BLYP run on rhombohedral Pb6CdSe7 [R-3m] (remark: doubtful: it includes the strain energy of another functional's geometry) finished: formation energy = -0.57 eV/atom
r2SCAN+rVV10, harmonic run on cubic Cs2CeBr6 [Fm-3m], element: Cs finished: root-mean-square displacement of Cs along one axis at 298 K by r2SCAN with dispersion forces = 0.188 Å
mBJ run on wurtzite AlN, external pressure of 4.5 GPa finished: calculated smallest direct gap = 5.515 eV; vs experimental value: AlN (2H, P63mc) at ambient pressure: band gap 6.2 eV (direct)
r2SCAN+rVV10 run on monoclinic RhReAs2Te2 [P21] finished: density = 9.48 g/cm³, energy above competing phases = 23 meV/atom, cohesive energy = 4.51 eV/atom
DFT-r2SCAN run on hexagonal ThFe3Co2 [P6/mmm] finished: spin polarisation of the current = 22 %, lowest plasma frequency of any direction = 3.33 eV, highest plasma frequency of any direction = 4.53 eV, resistivity times mean free path = 14.8 10⁻¹⁶ Ω m², resistivity times mean free path, along the best axis = 10.0 10⁻¹⁶ Ω m², resistivity times mean free path, along the worst axis = 19.5 10⁻¹⁶ Ω m²
GLLB-SC run on wurtzite SiGe [P63mc], -2.4% biaxial strain in the (0001) plane, other dimensions held finished: hole mass (harmonic mean over directions) = 0.210 m_e
B3PW91 run on cubic ZnSe finished: calculated band gap = 2.56 eV; vs experimental value: band gap 2.7 eV (p-type)
PBE+D3(BJ) run on monoclinic MoSeTe [Pm], two-dimensional (2D) nanosheet, layer count 1 finished: formation energy = -0.30 eV/atom
PBE+D4 run on zinc-blende GaAs [F-43m], -4.5% biaxial strain parallel to (001) finished: energy relative to the unstrained cell = 36.17 meV/atom, mean in-plane stress, positive in tension = -5.998 GPa
PET-OMAD-S (machine-learned potential) run on hcp Re [P63/mmc], +2.4% biaxial strain in the (0001) plane finished: volume = 14.9 Å³/atom; vs experimental value: unstrained Re (P63/mmc): volume 14.71 Å³/atom (diffraction)
DFT-r2SCAN run on TmAl3(BO3)4 [R32] finished: static dielectric constant = 9.9
DFT-r2SCAN run on ScNbB3 [Cmcm] finished: density = 5.38 g/cm³, cohesive energy = 6.67 eV/atom, states at Fermi level = 0.29 per eV per atom
DFT-r2SCAN run on Cs2TiS3 [I4mm] finished: net magnetic moment = 0.00 μB/atom
DFT-PBEsol run on orthorhombic Fe4Co [Fmmm] finished: longest distance from Co to its first shell of neighbours = 2.425 Å
r2SCAN+rVV10 run on monoclinic ordered FrI0.5Br2.5 [C2/m] finished: density = 5.25 g/cm³, energy above competing phases = -2 meV/atom
r2SCAN+rVV10 run on cubic YPdPb [F-43m], (100) surface plane, different surface termination finished: surface energy = 1.25 J/m2